First-principles data

Within r²SCAN, of the electrons alone, at long wavelengths, TaC2O4 in No. 69 is found to have a birefringence of 0.177 and an index of refraction of 1.972.
CaRhP in No. 62 was studied in r2SCAN, where its net spin moment equals 0.00 Bohr magnetons per atom.
Tb2MgNi2 in No. 127 was studied in r2SCAN, where its density ρ equals 7.62 g/cc, its energy above the convex hull of competing phases equals 2 meV per atom and its density of states at the Fermi energy equals 0.73 per eV per atom.
rock-salt CaS in Fm-3m (at 4 GPa) was studied in PW91, where its hole effective mass (harmonic mean over directions) equals 0.470 mₑ.
Na2ZnGe in No. 216 was studied in BLYP, where its volume equals 20.8 Å³/atom. In experiments on Na2ZnGe (Cmcm), the volume is 23.45 Å³/atom (167 K, diffraction).
Within HSE06 defect energies with mass action, WS2 grown in a hydrogen ambient (10^0 bar, 1100 °C, anion share 0.75) with Ta at a doping level of 10^20.62 cm⁻³ (remark: hydrogen from H2 or its compound with the anion, whichever gives it the lower chemical potential; in holes, at the solubility limit) is found to have a log10 of the maximum achievable doping in cm⁻³ of 20.75.
Within PET-OMAD-S (machine-learned potential), Li2HI in P4/mmm is found to have a volume of 20.0 Å³/atom.
BiInGeO6 in No. 149 was studied in r²SCAN+rVV10, where its density ρ equals 7.69 g/cc, its energy above the convex hull of competing phases equals 78 meV per atom and its atomisation energy per atom equals 4.42 eV per atom.
ε-FeO(OH) was studied in r2SCAN, where its max. atomic moment equals 3.74 μB, its saturation magnetisation μ_0M_s equals 0.00 T and its E(lowest non-FM order) − E(FM) equals -298 meV per magnetic atom. In the lab, FeO(OH) (α (goethite), Pnma) shows an ordered moment of 4 μB (for Fe). In the lab, FeO(OH) (goethite, Pnma) shows a saturation magnetisation of 0.0025 T (weak parasitic ferromagnetism, approximate).
A sheet of 1T-CrTe2 in P-3m1 (2 layers) was studied in LDA, where its work function φ equals 5.39 eV.
Within r²SCAN+D4, C5N3Cl3 in No. 63 is found to have a density ρ of 1.76 g/cc and an energy above the convex hull of competing phases of 213 meV per atom.
Within r2SCAN, Ca3BiO in No. 221 is found to have an E_form of -1.71 eV per atom.
LiBa2Sb3 in No. 107 was studied in r²SCAN+rVV10, from the optical spectrum, where its ħω_p (Drude) equals 4.70 eV.
Within PBEsol, Au in Fm-3m (-1.5% biaxial strain in the (110) plane) is found to have a density ρ of 19.27 g/cc, a mean NN distance of 2.843 Å, a minimum distance from Au to its nearest neighbors of 2.843 Å, a largest Au–ligand distance in the first coordination shell of 2.970 Å and a perpendicular strain ε⊥ along the (110) normal of 2.897 %. In the lab, unstrained Au (fc cubic, Fm-3m) shows a density of 19.3 g/cm³ (293 K).
BaYb4O5 in No. 12 was studied in r2SCAN, where its max. atomic moment equals 0.10 μB.
Mn2Pt3 in I4/mmm was studied in PBE, where its density ρ equals 15.63 g/cc, its atomisation energy per atom equals 5.29 eV per atom and its density of states at the Fermi energy equals 0.59 per eV per atom.